When AgMg₂GaS₄ (space group I4̄2m, #121) is calculated with HSE, the theoretical Eg (direct) is 3.33 eV and the theoretical band gap in the presence of spin-orbit coupling is 3.25 eV. When BaSrTe₂ (space group R3̄m, #166) is calculated with r²SCAN, the theoretical Eg (direct) is 2.57 eV. Measurements on Li2SrSiS4 (I-42m) find a band gap of 3.94 eV (powder, 295 K, diffuse reflectance). When Li2SrSiS4 (space group I-42m) is calculated with r²SCAN+rVV10, the theoretical Eg (direct) is 3.13 eV. We ran r²SCAN+rVV10 on Cd₄AlPTe₄ (space group Cm, #8) and found that its theoretical Eg (direct) is 1.11 eV. We ran HSE on ferroelectric RDP (RbH₂PO₄) and found that its theoretical Eg (direct) is 7.16 eV and its theoretical band gap in the presence of spin-orbit coupling is 7.16 eV. When C₁₂H₁₃BF₂O₄ (space group P1̄, #2) is calculated with HSE, the theoretical Eg (direct) is 3.52 eV and the theoretical band gap in the presence of spin-orbit coupling is 3.49 eV. We ran HSE on CaZn2P2 (space group P-3m1) and found that its theoretical Eg (direct) is 1.94 eV. When Pr2Si2S7 (space group P21/c) is calculated with HSE (remark: 4f levels left out), the theoretical Eg (direct) is 3.33 eV and the theoretical band gap in the presence of spin-orbit coupling is 3.32 eV. We ran HSE on FeZrCl6 (space group C2/c) and found that its theoretical Eg (direct) is 3.29 eV. We ran HSE on Bi2GaTaO7 (space group Imma) and found that its theoretical Eg (direct) is 3.27 eV, its theoretical band gap in the presence of spin-orbit coupling is 2.70 eV and its theoretical smallest same-k valence-to-conduction gap with SOC is 2.81 eV. When Rb₂Ga₃ (space group I4/mmm, #139) is calculated with HSE, the theoretical Eg (direct) is 0.61 eV and the theoretical band gap in the presence of spin-orbit coupling is 0.50 eV. When Cu₃Mo₂O₈(OH)₂ (space group P1̄, #2) is calculated with r²SCAN+U, the theoretical Eg (direct) is 2.21 eV.